We ran r2SCAN on BaSr2CaPt (P4/mmm) and found that its avg. Bader vol. (Ba) is 50.4 Å3, its avg. Bader vol. (Sr) is 30.4 Å3, its avg. Bader vol. (Ca) is 36.1 Å3 and its avg. Bader vol. (Pt) is 61.0 Å3.
We ran r2SCAN with HSE06 band edges on Sb vacancy in AlSnSbO6 (P-31c) (remark: further charges may be stable) and found that its zero-phonon line (ZPL) for hole capture at q = 0 is 1.82 eV, its reorganization energy for hole capture by the q = 0 defect is 0.70 eV, its luminescence band maximum for radiative capture of a hole by the defect with charge 0 is 1.13 eV and its photoluminescence linewidth at 300 K for recombination of a valence-band hole with the defect in charge state 0 is 0.51 eV.
We ran r2SCAN on La₂Mg₄PdAg (Amm2) and found that its avg. Bader vol. (La) is 27.7 Å3, its avg. Bader vol. (Mg) is 13.9 Å3, its avg. Bader vol. (Pd) is 43.5 Å3 and its avg. Bader vol. (Ag) is 42.2 Å3.
We ran r2SCAN + SOC on ZnInAsSe (R3m) (remark: The undoped crystal's own electrons and holes change the coefficient by 10 μV/K or more up to 10¹⁹ per cm³ at 900 K, and the second set's often at heavier doping and lower temperature too. Those values hang on the gap, and on giving electrons and holes the same relaxation time. r2SCAN usually makes a gap too narrow. HSE06 gives these bands a gap of 0.90 eV) and found that its a-axis Seebeck coefficient α_a (undoped, T = 300 K) is -416 μV/K, its a-axis Seebeck coefficient α_a (undoped, T = 600 K) is -259 μV/K, its a-axis Seebeck coefficient α_a (undoped, T = 900 K) is -176 μV/K, its undoped c-axis Seebeck coefficient at 300 K is -920 μV/K, its undoped c-axis Seebeck coefficient at 600 K is -494 μV/K and its undoped c-axis Seebeck coefficient at 900 K is -351 μV/K.
When β-Cu2V2O7 (C2/c) is calculated with r2SCAN, the m_h at 7° to the (100) plane normal is 8.9 m₀, the m_h* (∥ b) is 14 m₀ and the effective mass of holes at 7° to the c-axis is 15 m₀.
We ran r2SCAN on B1 lanthanum monosulfide and found that its V/N is 25.6 Å³/atom. As measured, it has a volume of 25.08 Å³/atom (diffraction).
We ran r2SCAN shifted to the HSE06 gap on BaAl₂O(BO₃)₂ (R32) and found that its E_onset (direct absorption, α = 1/μm) is 6.78 eV, its calculated absorption threshold measured from the band-gap energy is 0.39 eV, its E_onset (direct absorption, α = 10/μm) is 8.07 eV, its absorption coefficient at 589 nm from direct transitions is 0.00 per μm and its photovoltaic efficiency limit of a 0.5 μm film from direct optical transitions is 0.0 %.
We ran HSE06 + SOC on free holes in In₂SiS₃ (P-1) and found that its Seebeck coefficient at 300 K and a carrier concentration of 1e+18 cm⁻³ is 531 μV/K, its Seebeck coefficient at 300 K and a carrier concentration of 1e+19 cm⁻³ is 335 μV/K, its Seebeck coefficient at 300 K and a carrier concentration of 1e+20 cm⁻³ is 156 μV/K and its Seebeck coefficient at 300 K and a carrier concentration of 1e+21 cm⁻³ is 46 μV/K.
We ran HSE06 on potassium plumbite (P-1) and found that its calculated minimum direct energy gap is 2.73 eV and its calculated E_g^SOC is 2.72 eV.
We ran r2SCAN with HSE06 band edges on YNi₃ on AlSb (001) (remark: this method failed its lab check) and found that its Schottky barrier to the conduction band is 0.53 eV and its Schottky barrier to the valence band is 1.04 eV.
When Ga₂AlNAs₂ (Cm) is calculated with MS-PBEl, the average DOS within approximately ±0.2 eV of the Fermi level is 0.020 states/eV per atom.
We ran r2SCAN on Ta₅NbMo₆ (Immm) and found that its width of the energy range where the principal components of Re ε differ in sign is 0.00 eV and its average interband contribution to Im(ε) in the 800–2500 nm range is 30.
We ran r2SCAN on SmPt₄Al₆(11-21) (P-6m2) and found that its specific surface energy is 1.59 J m⁻².
When AlCr₂O₆ (P321) is calculated with r2SCAN, the calculated density is 4.65 g/cm³, the E_compound − E_competing phases is 105 meV per atom, the cohesive energy E_c is 5.36 eV atom⁻¹ and the density of states at the Fermi level is 0.36 per eV per atom.
When ordered Zr₀.₅Ti₀.₅(011) (Amm2) (terminated by Ti over Zr) is calculated with r2SCAN, the work function Φ is 3.58 eV.
When electrons in PrP5 (P21/m) is calculated with r2SCAN + SOC (remark: The undoped crystal's own electrons and holes change the coefficient by 10 μV/K or more up to 10¹⁸ per cm³ at 300 K, up to 10¹⁹ at 600 K and up to 10²⁰ at 900 K, and the second set's often at heavier doping and lower temperature too. Those values hang on the gap, and on giving electrons and holes the same relaxation time. r2SCAN usually makes a gap too narrow. In the DFT code and without spin-orbit coupling, HSE06 gives these bands a gap of 0.53 eV), the maximum S²σ/τ at 600 K for abs(S) ≥ 100 μV/K is 9.7 ×10¹⁰ W/(m K² s).